P6/mmm LaCu2(10-10) on Imma Zn2SnO4(010) [spinel (110)]; r²SCAN+rVV10; minimum interfacial distance: 2.22 Å; interface dipole Δ: -1.31 eV
Ba2S8Sn3 [C2/m], neutral Va_S defect (site 1 of 3), 26-atom supercell, elemental reference states; r²SCAN+rVV10+SOC (remark: doubtful: it includes the strain energy of another functional's geometry); formation energy: 2.16 eV
Rh2Ru [I4/mmm]; r2SCAN meta-GGA; Fermi-level DOS projected onto Ru 4d orbitals (per eV per Ru atom): 1.00; Fermi-level DOS projected onto Rh 4d orbitals (per eV per Rh atom): 0.80
Nb2Ni5Te6 [P-1]; r2SCAN meta-GGA; Fermi-level DOS projected onto Ni 3d orbitals (per eV per Ni atom): 0.62; Fermi-level DOS projected onto Nb 4d orbitals (per eV per Nb atom): 0.58; Fermi-level DOS projected onto Te 5s orbitals (per eV per Te atom): 0.007; Fermi-level DOS projected onto Te 5p orbitals (per eV per Te atom): 0.24
MnO7Y3 [C222_1]; r²SCAN+U and HSE06; maximum e33 over all directions: 0.12 C m⁻²; longitudinal d_max: 0.7 pC/N; maximum shear piezoelectric coefficient d: 2.1 pC/N; hydrostatic piezoelectric strain coefficient (magnitude): 0.0 pC/N; maximum longitudinal piezoelectric voltage coefficient: 4.2 mV m/N; highest electromechanical coupling constant K² (thickness mode): 0.0 %
α-Al2O3 [R-3c], Cl on O's site next to a vacancy of Al; HSE06 hybrid DFT (remark: Cl_O–v_Al(+3) can rearrange into a lower defect; Cl_O–v_Al can rearrange into a lower defect; shallow levels aren't counted); most positive stable charge state: 3 e
Ag5S6Sr2Y [C2/m]; r2SCAN meta-GGA; shortest Ag–S bond length: 2.38 Å; shortest Y–S bond length: 2.77 Å; shortest Sr–S bond length: 3.01 Å
RhSn [Pm-3m]; PBEsol+DMFT; maximum PM-phase persistent d-shell moment: 0.094 μ_B; largest unscreened (instantaneous) d-shell local moment: 1.125 μ_B; quasiparticle mass renormalization: 1.109
AlGa2Hf2 [P4/mbm], neutral Va_Al defect, 40-atom simulation cell; GGA-PBEsol; DOS near EF (about ±0.4 eV): 0.435 states/eV per atom
HfRu2Te6 [Pnnm]; r²SCAN+rVV10; mean atomic volume: 25.6 Å³/atom
Ba2Bi3La2 [I2_13]; r²SCAN+rVV10; calculated E_gap: 0.00 eV
Ag2AlSr [P6_3/mmc]; r2SCAN meta-GGA; imaginary part of the interband dielectric function at 3 eV: 2.9; imaginary part of the interband dielectric function at 5 eV: 3.8
NdRbSeTe [R3m]; r²SCAN+rVV10 (remark: 4f levels left out); energy above the hull (EAH): 12 meV/atom; mass density: 5.12 g/cm3; DFT+SOC formation energy: -1.827 eV per atom
Sc3BO6 [Cmc21]; r2SCAN meta-GGA; highest polar LO phonon frequency: 982 1/cm
NpPd2Si2 [I4/mmm], (100) facet, t_film = 6.0 Å; PBEsol+SOC (remark: not the ground state); E_surf: 1.84 J/m²
FeIr3 [Pm-3m]; r2SCAN meta-GGA; shear modulus: 162 GPa; E: 414 GPa
1T-PdSe2; vdW-DF2 (remark: without LO-TO splitting); highest Γ-point phonon frequency: 200 1/cm [measured: PdSe2 (orthorhombic puckered pentagonal layered, Pbca): highest zone-centre phonon = 271.5 cm⁻¹ (300 K, Raman)]
Ce2Cl3N [Ibam]; r²SCAN+U; mean atomic volume: 24.1 Å³/atom [measured: volume = 23.98 Å³/atom (293 K, diffraction)]
Au2In7Sr3 [C2/m], (100) facet, t_film = 10.0 Å; GGA-PBEsol; DOS near EF (about ±0.2 eV): 0.523 states/eV per atom
Ba2FeLaO5 [P2_1/c]; r²SCAN+U; conduction-band effective mass: 12.00 m₀
F5MnY [C2/c]; r²SCAN+U; mean Bader basin volume V_Bader of Y: 12.3 Å3; mean Bader basin volume V_Bader of Mn: 10.4 Å3; mean Bader basin volume V_Bader of F: 16.7 Å3
Fe2Cr3O12 [R-3]; r²SCAN+U; shear modulus: 22 GPa; E: 51 GPa
LaNiY2 [Pnma]; r2SCAN meta-GGA; shear modulus: 21.5 GPa; E: 55.9 GPa; Poisson's ratio σ: 0.30; mass density: 5.54 g/cm3; bulk modulus: 45.9 GPa; A^U: 0.15
Bi0.66Nb0.34O1.84 glass; r²SCAN+rVV10 (remark: a learned potential made the glass; this method failed its lab check; its conductivities tend to be low); κAF at 300 K: 0.560 W m-1 K-1; thermal diffusivity a (T = 300 K): 0.272 mm²/s
Sn5Ge2Si3 [Imm2]; r2SCAN meta-GGA (remark: without LO-TO splitting); highest Γ-point phonon frequency: 399 1/cm
diaspore-type HO2Sc; r2SCAN meta-GGA; K0: 107 GPa [measured: bulk modulus = 101 GPa (powder, in situ X-ray diffraction to 4.12 GPa)]
TiTaAl6 [P4/mmm]; r2SCAN meta-GGA (remark: metallic, and in good metals electrons carry most of the heat); electron thermal conductivity ke at 300 K (WF law): 46 W m-1 K-1; ratio of bulk to shear moduli (K/G): 1.18; longitudinal wave velocity: 7.26 km s⁻¹; transverse sound velocity: 4.58 km s⁻¹; Debye-averaged speed of sound: 5.04 km s⁻¹; TD: 599 K; minimum lattice thermal conductivity: 1.5 W m-1 K-1
GaAs/Al0.625Ga0.375As0.375P0.625 interface (substrate: GaAs(001)); HSE06 + spin-orbit coupling; conduction band offset (second layer relative to the first layer): 0.0144 eV; valence band offset (first layer relative to the second layer): 0.545 eV; calculated Eg(first layer): 1.30 eV; calculated Eg(second layer): 1.86 eV
CsS3Ta [Pnma]; r²SCAN+rVV10; shortest Ta–S bond length: 2.21 Å; shortest Cs–S bond length: 3.53 Å
La2NiO6Sn [P2_1/c], temperature: 600 K; r²SCAN+U; a-axis lattice thermal conductivity of a single 100 nm grain: 2.1 W m-1 K-1; intragranular κ_lat along the b axis (grain size 100 nm): 1.8 W m-1 K-1; κL along c in a single 100 nm grain: 2.0 W m-1 K-1
SrV2O6 [C2/c], holes; HSE06 + spin-orbit coupling (remark: The holes are so heavy that they may hop rather than move in bands, which the calculation assumes); thermopower at 600 K for a doping level of 1e+18 cm⁻³: 842 μV K⁻¹; thermopower at 600 K for a doping level of 1e+19 cm⁻³: 644 μV K⁻¹; thermopower at 600 K for a doping level of 1e+20 cm⁻³: 446 μV K⁻¹; thermopower at 600 K for a doping level of 1e+21 cm⁻³: 249 μV K⁻¹
PdPt2Sc4 [R-3m]; r2SCAN meta-GGA; bandwidth of hyperbolic dispersion: 0.00 eV; interband ε2 averaged over 800–2500 nm: 33